Computed values

| Crystal | Space group | System | experiment | Theory | Remark | Result |
|---|---|---|---|---|---|---|
| monoclinic thallium phosphide (Tl3P11) | Cm | - | - | r2SCAN+rVV10 | - | distance to the convex hull 81 meV atom⁻¹; cohesive energy of the solid 3.26 eV per atom; density 4.72 g/cm³; formation energy with SOC 0.050 eV per atom |
| tetragonal YFe intermetallic | I4_1/amd | - | - | r2SCAN | - | highest magnetic moment on any atom 2.66 μB; magnetisation μ0M 0.00 T; magnitude of the spin polarisation of the Fermi-level density of states 0.00 %; E(lowest non-FM order) − E(FM) -62 meV per magnetic atom |
| trigonal Ra2H2S | P-3m1 | - | - | r2SCAN+rVV10 | - | energy spacing of the two uppermost valence bands 0.25 eV |
| triclinic Na2Mg(SO3)2·2H2O | P-1 | electrons in the conduction band | - | r2SCAN + SOC | - | thermopower S with 1e+18 carriers/cm³ at 300 K -542 μV K⁻¹; thermopower S with 1e+19 carriers/cm³ at 300 K -346 μV K⁻¹; thermopower S with 1e+20 carriers/cm³ at 300 K -168 μV K⁻¹; thermopower S with 1e+21 carriers/cm³ at 300 K -62 μV K⁻¹ |
| Sr2CoReO6 | R-3 | - | - | r2SCAN+U | - | Fermi-level DOS including spin-orbit effects 0.15 per eV per atom |
| elpasolite caesium sodium bismuth chloride | - | - | Cs2NaBiCl6 (Fm-3m): highest zone-centre phonon = 286 cm⁻¹ (film, Raman) | r2SCAN+rVV10 | has imaginary modes; without LO-TO splitting | highest phonon wavenumber at q = 0 (without LO–TO splitting) 288 cm^-1 |
| F-43m AlAs(110) on I-42m Cu2CdSnS4(103), fit 3 | - | - | - | r2SCAN+rVV10 with HSE06 band edges | - | valence band offset of AlAs with respect to Cu2CdSnS4 0.394 eV; conduction band offset of AlAs with respect to Cu2CdSnS4 1.30 eV |
| LaRuGeSi2 | I4mm | - | - | r2SCAN | - | mean Bader basin volume V_Bader of La 20.8 Å3; mean Bader basin volume V_Bader of Ru 21.0 Å3; mean Bader basin volume V_Bader of Ge 19.8 Å3; mean Bader basin volume V_Bader of Si 16.0 Å3 |
| tetragonal barium yttrium oxide (Ba3Y2O6) | I4/mmm | K interstitial defect | - | a hydrogen-like model (on r2SCAN's band mass) | a hydrogen-like estimate | EC − ED 0.01 eV; deepest defect level measured from the nearest band edge 0.01 eV |
| orthorhombic ordered Li4OBr0.5Cl1.5 | Amm2 | - | - | RPA@r2SCAN | - | mixing enthalpy with respect to I4/mmm Li4OBr2 and I4/mmm Li4OCl2 5.409 meV atom⁻¹ |
| hexagonal rubidium carbide (RbC) | P-62m | - | - | r2SCAN | - | a-axis lattice constant 8.124 Å; lattice constant c 5.756 Å; density 2.952 g/cm³; nearest-neighbor distance averaged over all atoms 2.234 Å |
| monoclinic GaZnGeN3 | P2_1 | - | - | Boltzmann equation in the hybrid HSE06 | - | ratio of largest to smallest principal lattice thermal conductivity at 300 K from the phonon Boltzmann equation at the HSE06 level 1.26; HSE06 lattice thermal conductivity along the least conductive direction at 300 K 63.9 W/mK; mean ratio of phonon linewidth to phonon frequency at 300 K from the Boltzmann equation with HSE06 force constants 0.51 %; average lattice thermal conductivity at 300 K from the Boltzmann transport equation (HSE06) 71.27 W/mK |
| monoclinic RhNaSi2O6 | C2/c | - | - | r2SCAN | - | hole mass 9° off the bc-plane normal 6.3 m_e; effective mass of holes in the b direction 7.7 m_e; hole effective mass at 9° from the c axis 7.9 m_e |
| Mo3S2SeTe3 | Cm | - | - | SCAN+rVV10 | doubtful: it includes the strain energy of another functional's geometry | formation enthalpy -0.56 eV per atom |
| ZnO (zinc(II) oxide) | - | O vacancy defect next to a Cu-for-Zn substitution | - | r2SCAN | - | metastable (+/0) defect level above the top of the valence band 1.05 eV; metastable (0/-) defect level above the top of the valence band 0.78 eV |
| tetragonal Sr2Au4Zn3Sn intermetallic | P-4m2 | - | - | r2SCAN | - | gold 5d occupation number per atom 9.8; EF-referenced center of mass of the occupied Au 5d partial DOS -4.87 eV; zinc 3d occupation number per atom 10; EF-referenced center of mass of the occupied Zn 3d partial DOS -7.53 eV; tin 5s occupation number per atom 1.7; EF-referenced center of mass of the occupied Sn 5s partial DOS -7.50 eV |